Simulation summary

HSE predicts that CrWN2 (space group Amm2) has a computed smallest direct gap of 0.06 eV.
HSE gives C4H8N10O6 (space group P-1) a computed smallest direct gap of 3.24 eV and a computed E_g^SOC of 3.24 eV.
HSE predicts that TlAgMoCl6 (space group P21) has a computed smallest direct gap of 0.73 eV.
HSE gives half-Heusler ScNiBi (space group F-43m) a computed smallest direct gap of 1.30 eV, a computed E_g^SOC of 0.19 eV and a computed lowest direct bandgap including spin-orbit interaction of 0.95 eV.
HSE predicts that Eu3AsBr3 (space group Pm-3m) has a computed smallest direct gap of 0.77 eV.
HSE predicts that Sr2CaNbO6 (space group P21/c) has a computed smallest direct gap of 0.40 eV.
HSE gives MnGa2S4 (manganese thiogallate) (space group C2/c) a computed smallest direct gap of 2.60 eV. As measured, MnGa2S4 (I-4) has a band gap of 3.47 eV (single crystal, in the basal plane, spectroscopic ellipsometry).
HSE predicts that AuBSe2 (space group I-42d) has a computed smallest direct gap of 1.63 eV and a computed E_g^SOC of 1.57 eV.
HSE gives K2CdO2 (space group Pbcn) a computed smallest direct gap of 2.78 eV.
HSE gives Ni(NO3)2 (nickel(II) nitrate) (space group R-3) a computed smallest direct gap of 5.22 eV.
r2SCAN+U predicts that Al4VO7 (space group Cmcm) has a computed smallest direct gap of 1.71 eV.
HSE gives Sb2AsS2 (space group C2/m) a computed smallest direct gap of 0.84 eV and a computed E_g^SOC of 0.59 eV.
HSE predicts that RbTaSBr4 (space group C2) has a computed smallest direct gap of 3.10 eV, a computed E_g^SOC of 2.87 eV and a computed lowest direct bandgap including spin-orbit interaction of 3.05 eV.
HSE predicts that Pb4MgSeS4 (space group P3m1) has a computed smallest direct gap of 1.46 eV and a computed E_g^SOC of 1.05 eV.
HSE gives RaIr2P2 (space group P3221) a computed smallest direct gap of 0.39 eV and a computed E_g^SOC of 0.24 eV.
G0W0 from r2SCAN gives Pb2NbO2(SeO3)2Cl (space group P21) (on the r2SCAN structure) a computed smallest direct gap of 4.47 eV.